Simulation summary

crystal  space group  case  observed  functional  remark  result
BMn₁₁Sc  P1  -  -  r²SCAN  -  product of resistivity and electron mean free path along the least favourable axis 68.2 ×10⁻¹⁶ Ω m²
perovskite F₃KNi  Pm3̄m  -  ordered moment 2.2 μB (cubic, for Ni, 4.2 K)  HSE  -  largest absolute integrated magnetization in any Ni atomic sphere 1.75 Bohr magnetons
BiO₆PdSn  P3̄1c  -  -  r²SCAN  -  density of states at the Fermi energy 0.39 per eV per atom
PdTi  P2₁/m  -  -  MS-PBEl  -  DOS within ~0.2 eV of E_F 1.006 states/eV per atom; average Fermi velocity 3.023 10⁵ m/s
Ba₂Ga₂Sn₃  C2/m  -  -  r²SCAN  -  calculated E_g (with SOC) 0.00 eV
Ga₂Ir₂MnPdTi₂  P4̄m2  -  -  r²SCAN  -  ΔH_f -0.7 eV atom⁻¹
C₄H₉NO₃  P2₁2₁2₁  -  a = 6.388, b = 8.213, c = 10.721 Å (100 K, diffraction, on the paper's own axes)  HSE06+D3  -  unit-cell edge length a 5.086 Å; b lattice parameter 7.656 Å; lattice constant c 13.48 Å; volumetric mass density 1.507 g cm⁻³; ⟨d_NN⟩ 1.094 Å
garnet-type Ge₃In₂O₁₂Sr₃  -  -  -  r²SCAN+rVV10  -  ΔH_f -2.4 eV atom⁻¹
AuInMg₃  C2/m  -  -  r²SCAN  -  ΔH_f -0.3 eV atom⁻¹
La3O2(O2)3  Cm  -  -  r²SCAN  -  volumetric mass density 5.76 g cm⁻³; E_coh per atom 5.59 eV atom⁻¹
Pt in place of Ni at the interface of NiSi0.5Ge0.5(10-1) on Si0.5Ge0.5(111)  -  1.88×10¹⁴ per cm²  -  r²SCAN  an idealized interface; this method failed its lab check  E(Si site, bulk Si₀.₅Ge₀.₅) − E(main interface site) 1.74 eV; relative energy of the interface interstitial (main interface site as zero) -0.10 eV; relative energy (Ni site in the 2nd atomic layer of NiSi₀.₅Ge₀.₅ vs. main interface site) 0.00 eV; E(Ni site, bulk NiSi₀.₅Ge₀.₅) − E(main interface site) 0.26 eV
CaS₆Zr₃  C2/m  start: r²SCAN  -  G₀W₀@r²SCAN  -  G0W0 electron lifetime at 2 eV 1.5 fs; inelastic mean free path (IMFP) of 2 eV electrons from G₀W₀ 0.7 nm; G0W0 hole lifetime at 2 eV 18.9 fs; inelastic mean free path (IMFP) of 2 eV holes from G₀W₀ 5.7 nm; inelastic mean free path (IMFP) of 5 eV electrons from G₀W₀ 0.5 nm
(0 1 0) InSTe surface  P2₁/c  top layer half a layer of S, then InTe, from the bulk band edges  -  r²SCAN+rVV10  -  surface electron affinity (EA) 4.9 eV
ZnH₄C₄O₄  C2/c  -  -  r²SCAN  -  m_e* 4.40 mₑ
AlB₂Sc₂  Cmmm  -  -  r²SCAN  -  magnitude of e²qQ/h at the Al site 0.731 MHz; position of the highest-frequency peak in the aluminum NQR spectrum 0.217 MHz; V_zz(B) 0.72 ×10²¹ V/m²; (V_xx − V_yy)/V_zz at the B site 0.44; magnitude of e²qQ/h at the B site 0.704 MHz; position of the highest-frequency peak in the boron NQR spectrum 0.363 MHz
Ba₆GaN  R3̄  -  -  r²SCAN  -  volumetric mass density 4.11 g cm⁻³
Sr2FeTaO6  P21/c  interstitial O  -  r²SCAN+U  -  O binding energy (one added atom) -1.32 eV; relaxation volume of one O interstitial 8.2 Å³; change in total magnetization of the cell upon insertion of one O atom 0.00 Bohr magnetons; magnitude of the relaxation volume of a single O interstitial 8.23 Å³
Ta4Mo3Rh  Pmmm  -  -  r²SCAN  -  bare Drude plasma energy 4.99 eV; smallest principal value of unscreened ħω_p 4.70 eV; energy of the lowest plasmon mode 23.35 eV; −ε_1/ε_2 at 633 nm 0.07; opaque-surface solar absorptance α_sol 37 %; visible light transmittance of a 10 nm film 14 %
Sc12HfAl3  P4/mmm  -  -  r²SCAN  -  calculated E_g (with SOC) 0.00 eV
InNbO₄  C2/m  -  InNbO4 (P2/c): highest zone-centre phonon 817 cm⁻¹ (powder, Raman spectroscopy)  r²SCAN  without LO-TO splitting  ω_max(Γ) 895 cm⁻¹
AcBiO₄  I4₁/a  -  -  r²SCAN  -  hull distance 28 meV/atom; E_coh per atom 5.00 eV atom⁻¹; volumetric mass density 8.57 g cm⁻³; energy of formation including the spin-orbit interaction -2.068 eV atom⁻¹
Al₂Li₂Se₃Te  Pm  -  -  r²SCAN+D3(BJ)  -  m_e* 0.77 mₑ
FrCmTe₂  R3̄m  -  -  r²SCAN+rVV10  -  hull distance 0.0 meV/atom; volumetric mass density 7.32 g cm⁻³; total moment μ_tot 0.00 μB per formula unit; energy of formation including the spin-orbit interaction -1.523 eV atom⁻¹
AlBaCu  P4/nmm  -  -  r²SCAN+rVV10  -  d_NN(Cu–Al) 2.47 Å; d_NN(Ba–Cu) 3.38 Å
SnTi₃  Pm3̄m  +1.6% biaxial strain in the (001) plane, other dimensions held  -  GGA-PBEsol  without LO-TO splitting  ω_max(Γ) 242 cm⁻¹
CaIn₄LaRh₂  Amm2  -  -  r²SCAN  -  product of resistivity and electron mean free path along the least favourable axis 24.6 ×10⁻¹⁶ Ω m²
LaPdYZn  Amm2  -  -  r²SCAN  -  imaginary part of the dielectric constant due to interband transitions at 3 eV 7.1; imaginary part of the dielectric constant due to interband transitions at 5 eV 5.3
Hf4SiC2S  P-6m2  -  -  r²SCAN  -  width of the hyperbolic region 0.00 eV; mean interband ε″ (800–2500 nm) 27
AcZn2AlSi  Imm2  -  -  r²SCAN  -  V_zz(Ac) 11.9 ×10²¹ V/m²; (V_xx − V_yy)/V_zz at the Ac site 0.00; V_zz(Al) -2.04 ×10²¹ V/m²; (V_xx − V_yy)/V_zz at the Al site 0.86; magnitude of e²qQ/h at the Al site 7.24 MHz; position of the highest-frequency peak in the aluminum NQR spectrum 1.96 MHz
C₄Ta₂V₃  C2/m  -  -  r²SCAN  -  bare Drude plasma energy 3.90 eV; smallest principal value of unscreened ħω_p 3.51 eV; opaque-surface solar absorptance α_sol 43 %; visible light transmittance of a 10 nm film 25 %; mean interband ε″ (800–2500 nm) 42
CCo₂FeGa  P4/mmm  -  -  r²SCAN+rVV10  -  magnetic moment per atom 0.8 μ_B/atom
Co₃Ti₂Zr₃  Cmcm  -  -  r²SCAN  -  average Bader charge of Zr 1.15 e; average Bader charge of Ti 1.00 e; average Bader charge of Co -1.81 e